With r2SCAN, we obtain for CrN₃Sr in No. 63 a ρ of 4.33 g/cc.

Calculations on Ag₄As₆La₃Zn₂ in No. 157 with r2SCAN yield a ρ of 6.91 g/cc, an energy above the convex hull of competing phases of 34 meV per atom, a cohesive energy of 3.67 eV per atom and an electronic DOS g(EF) of 0.31 per eV per atom.

Calculations on B₃C₁₃Rb₂ in No. 191 with r2SCAN yield a ρ of 2.33 g/cc, an energy above the convex hull of competing phases of 21 meV per atom, a cohesive energy of 6.72 eV per atom and an electronic DOS g(EF) of 0.18 per eV per atom.

With r²SCAN+rVV10, we obtain for Cr₂Si in No. 131 a ρ of 6.30 g/cc, a cohesive energy of 4.24 eV per atom and an electronic DOS g(EF) of 0.584 per eV per atom.

Calculations on C₃Hf₄N in No. 166 with r2SCAN yield a ρ of 12.89 g/cc, an energy above the convex hull of competing phases of 8 meV per atom, a cohesive energy of 7.98 eV per atom and an electronic DOS g(EF) of 0.14 per eV per atom.

Calculations on MgO₃Si in No. 60 with r2SCAN yield a ρ of 3.10 g/cc, an energy above the convex hull of competing phases of 6 meV per atom and a cohesive energy of 6.04 eV per atom. Measurements on it find a density of 3.1 g/cm³ (protoenstatite, theoretical density).

With r2SCAN, we obtain for Au₂CaSi₂ in No. 139 a ρ of 8.637 g/cc, a mean nearest-neighbor separation of 2.601 angstrom, a lattice parameter a of 4.332 angstrom, a c lattice constant of 10.05 angstrom and a mean bond length between the Ca site and its 16 nearest neighbours of 3.295 angstrom. As measured, Au2CaSi2 (I4/mmm) has a = 4.32, c = 10.02 Å (diffraction).

Calculations on Mg₃NSb in No. 194 with r2SCAN yield a ρ of 4.06 g/cc, an energy above the convex hull of competing phases of 41 meV per atom and a cohesive energy of 3.21 eV per atom.